DFT results

C16H14N2O (P-1) was studied in r2SCAN+rVV10, where its E_hull equals 172 meV/atom, its atomization energy per atom equals 5.18 eV per atom and its density ρ equals 1.38 g cm⁻³.

Within DFT-LDA, the (101̄1) facet of hexagonal yttrium gallium nitride (Y₃GaN₂) (P6₃/mmc, #194) is found to have a surface energy of 1.38 J/m².

Within r2SCAN+rVV10, monoclinic Ca₆TeSe₅ (C2/m, #12) is found to have an E_hull of 16 meV/atom, an atomization energy per atom of 4.69 eV per atom, a density ρ of 3.94 g cm⁻³ and a SOC-corrected formation energy of -2.250 eV per atom.

rhombohedral intermetallic Sr₆PdPt (R3̄, #148) was studied in r2SCAN meta-GGA, where its avg. Im ε_inter for λ from 800 to 2500 nm equals 27.

Within HSE06 + SOC, cubic antiperovskite Sr₃SnO is found to have an undoped conductivity σ divided by scattering time τ at 300 K of 0.90 ×10¹⁸ per Ω m s, an undoped conductivity σ divided by scattering time τ at 600 K of 2.2 ×10¹⁸ per Ω m s and an undoped conductivity σ divided by scattering time τ at 900 K of 4.0 ×10¹⁸ per Ω m s.

Ru2CuAl6 (C2/m) (Immm order) was studied in PBEsol+DMFT, where its largest lasting magnetic moment of any d shell in the paramagnetic regime equals 0.075 μ_B, its largest equal-time local magnetic moment of any d shell equals 1.349 μ_B and its mass enhancement m*/m equals 1.069.

tetragonal Sn₂O(SO₄) (P4̄2₁c, #114) was studied in r2SCAN meta-GGA, where its stiffness coefficient c11 equals 30.5 GPa, its stiffness coefficient c12 equals 11.8 GPa, its stiffness coefficient c13 equals 18.6 GPa, its stiffness coefficient c33 equals 70.6 GPa, its stiffness coefficient c44 equals 16.6 GPa and its stiffness coefficient c66 equals 13.2 GPa.

Within r2SCAN meta-GGA, monoclinic InGa₄P₂N₂Sb (Cm, #8) (at 5 GPa) is found to have a longest Sb bond length in the first coordination shell of 2.570 Å and a volume change of -4.685 %.

Within HSE06 hybrid DFT, the Cuᵢ defect in amorphous silicon-nitrogen (42.9 at.% Si and 57.1 at.% N) (remark: this method missed its lab check in oxides; a learned potential made the glass) is found to have a standard deviation over sites of the vertical charge transition level above the VBM, charge 0 to +1 of 0.59 eV, a standard deviation over sites of the vertical charge transition level above the VBM, charge 0 to -1 of 0.54 eV and a standard deviation over sites of the vertical charge transition level above the VBM, charge -1 to 0 of 0.40 eV.

ML α-In₂Se₃ (octahedral In down) on a Pd(111) electrode was studied in r2SCAN+rVV10 (remark: the sheet didn't stay whole), where its unrelaxed W_sep equals 1.642 J/m², its interfacial separation d_int equals 2.197 Å, its contact work function equals 5.389 eV and its vacuum level change (sheet-covered minus bare surface) equals -1.293 eV.

Within r2SCAN meta-GGA, the Hg_{Al} defect (site 1 of 2) in triclinic Ga₃Al₂BAs₆ (P1, #1) (1 in 4) is found to have a lattice parameter along the a axis of 3.902 Å, a length of lattice vector b of 6.798 Å, a c-axis lattice parameter of 10.46 Å, an avg. dopant–NN distance (4 neighbors) of 2.589 Å and a relative change in mean atomic volume of 1.403 %.

Within HSE06 hybrid DFT, La4Ga2O9 (P21/c) is found to have a calculated min. direct gap of 5.33 eV and a calculated energy gap including spin-orbit interaction of 5.32 eV.

The neutral V_{Cd} defect in tetragonal CdP₂ was studied in r2SCAN meta-GGA, where its vacancy-induced Δμ_tot equals 1.97 μ_B.

rock salt MgS (Fm3̄m, #225) was studied in a hybrid's calculation of manganese's light (HSE06 ΔSCF on r2SCAN+U's structure, scaled to measurement), where its Mn²⁺ emission energy equals 1.878 eV.

Within r2SCAN+U, orthorhombic magnesium molybdenum oxide (MgMo₂O₅) (Cmcm, #63) (at 300 K) is found to have a frequency ω at which the normalized cumulative κL reaches 50% of 66 1/cm and a frequency ω at which the normalized cumulative κL reaches 90% of 295 1/cm.

β-Al₂TiO₅ (Cmcm, #63) was studied in r2SCAN+rVV10, where its magnetic moment per atom equals 0.00 μ_B/atom.